Task: give the experimental result for CaS (Fm-3m, 8 atoms per cell, powder, X-ray diffraction).
Answer: unit-cell volume 184.1 Å³